First-principles data

Calculations on VTi2CN2 [I4/mmm, #139] with PET-OMat-S (machine-learned potential) yield an elastic tensor component C44 of 145.9 GPa, a Poisson's ratio (Voigt–Reuss–Hill average) of 0.235, a polycrystalline P-wave velocity of 9.563 km/s, an isotropic aggregate VS of 5.629 km/s and an elastic-constant Debye temperature TD of 877.4 K.
Calculations on Nb2WTa [Fm-3m, #225] with DFT (r2SCAN) yield an elastic tensor component C44 of 44.54 GPa, a Poisson's ratio (Voigt–Reuss–Hill average) of 0.381, a polycrystalline P-wave velocity of 4.677 km/s, an isotropic aggregate VS of 2.053 km/s and an elastic-constant Debye temperature TD of 266.5 K.
In experiments on SnSb (rhombohedral, incommensurately modulated superlattice, R-3m), the Debye temperature is 208 K (calorimetric, specific heat). Calculations on rock salt tin antimonide [Fm-3m, #225] with DFT (PBE) yield an elastic tensor component C44 of 15.09 GPa, a Poisson's ratio (Voigt–Reuss–Hill average) of 0.288, a polycrystalline P-wave velocity of 3.575 km/s, an isotropic aggregate VS of 1.949 km/s and an elastic-constant Debye temperature TD of 209.2 K.
With PET-OMAD-S (machine-learned potential), we obtain for Al2PN [R3m, #160] an elastic tensor component C44 of 42.10 GPa, a Poisson's ratio (Voigt–Reuss–Hill average) of 0.317, a HV (empirical estimate) of 7.243 GPa, a polycrystalline P-wave velocity of 8.069 km/s, an isotropic aggregate VS of 4.177 km/s and an elastic-constant Debye temperature TD of 565.2 K.
Calculations on ZnSiAsBi [R3m] with PET-OMAD-S (machine-learned potential) yield an elastic tensor component C44 of 15.47 GPa, a Poisson's ratio (Voigt–Reuss–Hill average) of 0.299, a polycrystalline P-wave velocity of 3.612 km/s, an isotropic aggregate VS of 1.934 km/s and an elastic-constant Debye temperature TD of 218.2 K.
With PET-OMat-S (machine-learned potential), we obtain for Al5RhW2 [P4/mmm, #123] an elastic tensor component C44 of 71.64 GPa, a Poisson's ratio (Voigt–Reuss–Hill average) of 0.312, a polycrystalline P-wave velocity of 5.474 km/s, an isotropic aggregate VS of 2.861 km/s and an elastic-constant Debye temperature TD of 385.2 K.
Calculations on AlCoRhTi [P4mm, #99] with MACE-MPA-0 (machine-learned potential) yield an elastic tensor component C44 of 92.17 GPa, a Poisson's ratio (Voigt–Reuss–Hill average) of 0.322, a polycrystalline P-wave velocity of 6.309 km/s, an isotropic aggregate VS of 3.234 km/s and an elastic-constant Debye temperature TD of 454.2 K.
Calculations on BAl2As2Sb [I-4m2, #119] with PET-OMAD-S+D3(BJ) (machine-learned potential) yield an elastic tensor component C44 of 50.67 GPa, a Poisson's ratio (Voigt–Reuss–Hill average) of 0.293, a HV (empirical estimate) of 5.591 GPa, a polycrystalline P-wave velocity of 5.312 km/s, an isotropic aggregate VS of 2.874 km/s and an elastic-constant Debye temperature TD of 347.4 K.